{"formula": "Cu8AuPd5", "sg": "Amm2", "case": "at p = 10 GPa", "xc": "SCAN", "DOS near E_F (about ±0.4 eV) [states/eV per atom]": 0.382}
{"formula": "VLiI4", "sg": "P-1", "xc": "r²SCAN+U+rVV10 shifted to the HSE06 gap", "long-wavelength index of refraction": 2.38, "ion-clamped dielectric constant": 5.65, "real part of the complex refractive index at 589 nm": 2.11, "optical birefringence (λ → ∞)": 0.280, "refractive-index anisotropy at 589 nm": 0.264, "direct-transition absorption onset at α = 1 × 10⁴ cm⁻¹ [eV]": 1.67}
{"formula": "PtSnS", "sg": "Pca21", "case": "temperature: 300", "xc": "hybrid DFT (HSE06)", "largest principal value of the lattice thermal conductivity tensor at 300 K (HSE06, phonon BTE) [W m-1 K-1]": 19.06, "Tr(κ_L)/3 of the isotope-pure crystal at 300 K from the phonon Boltzmann equation with HSE06 [W m-1 K-1]": 17.77, "four-phonon scattering fraction for heat-carrying phonons at 300 K (BTE, HSE06) [%]": 4.7, "phonon mean-free-path at a normalised accumulated thermal conductivity of 0.5 at 300 K (Peierls–Boltzmann equation, HSE06) [nm]": 141.7, "phonon thermal conductivity along a at 300 K from the BTE with HSE06 force constants [W m-1 K-1]": 16.92, "BTE-calculated LTC along the b axis at 300 K using HSE06 [W m-1 K-1]": 14.83}
{"formula": "Au2Ca3", "sg": "R-3", "xc": "DFT (r2SCAN)", "average partial charge on calcium by Bader partitioning [e]": 1.32, "average partial charge on gold by Bader partitioning [e]": -1.98}
{"formula": "IrNbSi", "sg": "F-43m", "xc": "DFT (LDA)", "elastic stiffness c44 [GPa]": 109.5, "Poisson's ratio (Hill)": 0.324, "longitudinal wave velocity of the polycrystalline aggregate [km/s]": 5.785, "speed of sound (shear waves, polycrystal) [km/s]": 2.954, "Debye temperature derived from elastic moduli [K]": 385.6}
{"formula": "Ba6AsSe3S2", "sg": "C2/m", "xc": "hybrid DFT (HSE06)", "maximum absolute local magnetic moment on As (atomic-sphere integration) [μB]": 0.58}
{"formula": "IrCr2B2", "sg": "Immm", "xc": "r²SCAN with spin–orbit coupling", "m_L(Cr) with spins along the a direction [μB]": 0.054, "m_L(B) with spins along the a direction [μB]": -0.001, "Ir orbital magnetic moment (spin quantization axis along b) [μB]": -0.012, "B orbital magnetic moment (spin quantization axis along b) [μB]": -0.004}
{"formula": "ThBeO3", "sg": "Pm-3m", "xc": "hybrid DFT (HSE06)", "computed E_gap [eV]": 3.99}
{"formula": "HfGeSe", "sg": "P4/nmm", "case": "holes", "xc": "r²SCAN with spin–orbit coupling", "remark": "The undoped crystal's own electrons and holes change the coefficient by 10 μV/K or more up to 10²⁰ per cm³ at 300 K, up to 10²¹ at 600 K and up to 10²¹ at 900 K, and the second set's often at heavier doping and lower temperature too. Those values hang on the overlap, and on giving electrons and holes the same relaxation time. r2SCAN can close a real gap. HSE06 gives these bands no gap", "Seebeck coefficient α for a doping density of 1e+19/cm³ at 300 K [uV/K]": 18, "Seebeck coefficient α for a doping density of 1e+20/cm³ at 300 K [uV/K]": 41, "Seebeck coefficient α for a doping density of 1e+21/cm³ at 300 K [uV/K]": 42}
{"formula": "LaFe2C3", "sg": "Cmcm", "xc": "DFT (r2SCAN)", "volume per atom [Å3/atom]": 12.7}
{"formula": "Ti3NiS6", "sg": "P-31c", "xc": "DFT (r2SCAN)", "principal EFG component V_zz at the Ni site [×10²¹ V/m²]": 0.40, "(V_xx − V_yy)/V_zz at the Ni site": 0.00, "magnitude of e²qQ/h at the Ni site [MHz]": 1.58, "highest-frequency Ni NQR line [MHz]": 0.788, "principal EFG component V_zz at the S site [×10²¹ V/m²]": 3.90, "(V_xx − V_yy)/V_zz at the S site": 0.22}
{"formula": "MgVO2", "sg": "R-3m", "xc": "r²SCAN+U", "Mg–O nearest-neighbor distance [Å]": 2.09, "V–O nearest-neighbor distance [Å]": 2.17}
{"formula": "Au3HfTe4", "sg": "P-43m", "xc": "r²SCAN+rVV10", "net spin moment [μB/atom]": 0.00}
{"formula": "Cu4ZrMg", "sg": "F-43m", "xc": "DFT (r2SCAN)", "second-order elastic constant C11 [GPa]": 191, "second-order elastic constant C12 [GPa]": 96.8, "second-order elastic constant C44 [GPa]": 73.0}
{"formula": "ordered Sn0.5Si0.5O2", "sg": "P2221", "xc": "DFT-PBEsol", "remark": "without LO-TO splitting", "maximum zone-center phonon frequency (no LO-TO splitting) [cm-1]": 1046}
{"formula": "ZrSrSO6", "sg": "P312", "case": "applied [11-20]–[0001] shear of +3.6%", "xc": "DFT-PBEsol", "lowest zone-centre optic mode frequency (negative when imaginary) [cm-1]": 41.25, "mean electronic dielectric constant ε_∞": 3.763, "long-wavelength refractive index n_∞ averaged over polarisation directions": 1.940}
{"formula": "Ni2LaSrP2", "sg": "P-3m1", "xc": "DFT (r2SCAN)", "free-carrier plasma energy without interband screening [eV]": 3.55, "unscreened plasma energy (minimum over polarisation directions) [eV]": 0.81, "first (lowest) plasmon energy [eV]": 2.41, "above-plasmon transparency window width [eV]": 0.00, "percentage of solar radiation absorbed by an opaque slab [%]": 52, "VLT (10 nm film) [%]": 44}
{"formula": "MgRh3O6", "sg": "P2/m", "xc": "DFT (r2SCAN)", "shear modulus G [GPa]": 74.7, "Young's modulus [GPa]": 201, "Poisson's ratio ν": 0.34, "volumetric mass density [g/cm^3]": 6.54, "bulk modulus of elasticity [GPa]": 209, "A_U": 0.74}
{"formula": "V2NbTaO6", "sg": "R3", "xc": "r²SCAN+U", "energy above the convex hull [meV atom⁻¹]": 92, "volumetric mass density [g/cm^3]": 6.93, "E_form (SOC) [eV/atom]": -2.587}
{"formula": "hexagonal Gd2O2S", "sg": "P-3m1", "xc": "DFT (r2SCAN)", "formation energy per atom [eV/atom]": -3.42, "lab value": "formation enthalpy = -1744 kJ/mol (powder, average of compiled experimental values)"}
{"formula": "Sc6CP2S3", "sg": "C2/m", "xc": "DFT (r2SCAN)", "ε_2^inter(3 eV)": 8.6, "ε_2^inter(5 eV)": 7.6}
{"formula": "Ba2Bi2O5", "sg": "P21/c", "case": "neutral Bi vacancy, Bi-rich", "xc": "DFT (r2SCAN)", "unrelaxed E_form [eV]": 7.29, "total magnetic moment change ΔM [μB]": 1}
{"formula": "In2CdGeAs4", "sg": "I-42m", "case": "Mg on the In site, at the defect's most favorable μ limit", "xc": "r²SCAN+rVV10 with HSE06 band edges", "midgap formation energy [eV]": 0.49}
{"formula": "Fe13Ge3", "sg": "Pm-3m", "xc": "DFT-PBEsol", "volume per atom [Å3/atom]": 11.1}